Computed values

When EuB12H12 [P31c] is calculated with r²SCAN, the calculated least direct gap is 2.48 eV. When the hafnium titanium oxide Hf3TiO8 [P-1] is calculated with HSE06, the calculated least direct gap is 4.66 eV and the calculated band gap with spin-orbit coupling is 4.59 eV. We ran r²SCAN on the indium tin oxide In2SnO5 [Cmcm] and found that its calculated least direct gap is 2.07 eV. When aluminum vanadate [Cmcm] is calculated with HSE06, the calculated least direct gap is 4.75 eV and the calculated band gap with spin-orbit coupling is 4.75 eV. We ran HSE06 on rock-salt ZnO [Fm-3m] and found that its calculated least direct gap is 3.96 eV and its calculated band gap with spin-orbit coupling is 2.73 eV. Experiment gives ZnO (wurtzite, P63mc) a band gap of 3.2 eV and a band gap of 3.37 eV. When Rb2PdH4 [P42/mnm] is calculated with HSE06, the calculated least direct gap is 4.33 eV and the calculated band gap with spin-orbit coupling is 4.29 eV. When the sodium mercury arsenide Na4HgAs2 [R-3m] is calculated with HSE06, the calculated least direct gap is 1.40 eV, the calculated band gap with spin-orbit coupling is 1.13 eV and the calculated least direct gap with spin-orbit coupling is 1.32 eV. We ran HSE06 on (N2H5)2(C2N8) [P-1] and found that its calculated least direct gap is 5.50 eV and its calculated band gap with spin-orbit coupling is 5.49 eV. When AgAlSiTe4 [I-4] is calculated with r²SCAN, the calculated least direct gap is 1.95 eV. We ran HSE06 on ZnGeN2 [P3m1] and found that its calculated least direct gap is 2.89 eV, its calculated band gap with spin-orbit coupling is 2.66 eV, its density is 6.78 g/cm³ and its energy above competing phases is 365 meV/atom. In experiments on ZnGeN2 (Pna21), the band gap is 3.2 eV (powder, diffuse reflectance at room temperature). In experiments on ZnGeN2 (orthorhombic, Pna21), the band gap is 3.3 eV (direct). We ran HSE06 on the silver bismuth copper fluoride AgBiCu2F8 [I422] and found that its calculated least direct gap is 3.95 eV and its calculated band gap with spin-orbit coupling is 3.70 eV. We ran HSE06 on Cd3Sb2O8 [C2/c] and found that its calculated least direct gap is 2.27 eV. We ran r²SCAN+U+rVV10 on TiBr2 [P63mc] and found that its calculated least direct gap is 2.26 eV. We ran HSE06 on C11H19ClNNbOSi [P-1] and found that its calculated least direct gap is 4.14 eV and its calculated band gap with spin-orbit coupling is 4.14 eV. We ran HSE06 on the zinc aluminum tin arsenide ZnAl2SnAs4 [I-4] and found that its calculated least direct gap is 1.50 eV. When Li3Tl(NO3)4 [R32] is calculated with HSE06, the calculated least direct gap is 4.51 eV, the calculated band gap with spin-orbit coupling is 4.40 eV and the calculated least direct gap with spin-orbit coupling is 4.44 eV. When Ba3Ca2Si2N6 [C2/c] is calculated with HSE06, the calculated least direct gap is 2.77 eV and the calculated band gap with spin-orbit coupling is 2.63 eV. When Cu2ZnGeSe2S2 [Pmn21] is calculated with HSE06, the calculated least direct gap is 1.46 eV and the calculated band gap with spin-orbit coupling is 1.46 eV. When Cu2ZnGeSe2S2 (alloy, I-4) is measured, the band gap is 1.69 eV (film, external quantum efficiency edge). We ran HSE06 on the rubidium radium vanadium sulfide RbRaVS4 [P21/m] and found that its calculated least direct gap is 2.63 eV, its calculated band gap with spin-orbit coupling is 2.56 eV and its calculated least direct gap with spin-orbit coupling is 2.62 eV. We ran HSEsol on alpha-potassium lutetium tungstate and found that its calculated least direct gap is 5.09 eV. When sodium metaborate [R-3c] is calculated with HSE06, the calculated least direct gap is 5.91 eV. We ran r²SCAN+rVV10 on the sodium strontium zirconium chloride Na2SrZrCl8 [P2/m] and found that its calculated least direct gap is 3.02 eV. We ran HSE06 on the magnesium copper arsenide MgCuAs [Pnma] and found that its calculated least direct gap is 0.54 eV, its calculated band gap with spin-orbit coupling is 0.41 eV and its calculated least direct gap with spin-orbit coupling is 0.52 eV. When the lanthanum copper titanium oxide La2CuTiO6 [I-4m2] is calculated with HSE06, the calculated least direct gap is 1.89 eV, the density is 6.16 g/cm³ and the energy above competing phases is 109 meV/atom.